First-principles data

Within SevenNet-l3i5 (machine-learned potential), La2Se2S (P-3m1) (remark: doubtful: it relaxed to a cell whose proportions differ from the given one's by over 8%) is found to have a formation energy from the elements of -1.99 eV atom⁻¹.
AuRaNa (Cmcm) was studied in r2SCAN, where its formation energy from the elements equals -0.45 eV atom⁻¹.
In experiments on LiF (Fm-3m) at ambient pressure, the volume is 8.17 Å³/atom (diffraction). Within PBE+D3(BJ), rock salt lithium fluoride (at a pressure of 4.5 GPa) is found to have a cell volume per atom of 7.5 Å³ per atom.
ordered Sc0.5In0.5N (R-3m) was studied in PBEsol, where its static refractive index n(0) averaged over directions equals 3.015 and its birefringence (ne − no) equals -0.087.
A 2D form of vulcanite copper monotelluride (Pmmn) (1 ML) was studied in rev-vdW-DF2, where its cleavage energy Ecl equals 0.37 J m⁻².
Within PBEsol, Li3NaCsCl5 (Pm) is found to have a calculated lowest direct bandgap of 5.04 eV.
A sheet of TaPtS4 was studied in PET-OMAD-S (machine-learned potential), where its highest zone-center phonon frequency of the computed cell equals 342.1 1/cm.
edgarbaileyite (Hg6Si2O7) was studied in PBE, where its formation energy from the elements equals -1.26 eV atom⁻¹.
NbAgI2Cl6 (P-1) (without spin polarization) was studied in optB86b-vdW, where its formation energy from the elements equals -0.96 eV atom⁻¹.
AuHgF5 (P-1) was studied in HSE06, where its calculated lowest direct bandgap equals 3.98 eV.
Within r2SCAN+D4, Hf2PtN2I4 (C2/m) is found to have a crystal density of 7.36 g/cc and an energy relative to competing phases of 23 meV per atom.
Within PBE, Co3TiB2 (P6/mmm) is found to have a magnetic moment per atom of 0.00 μB/atom.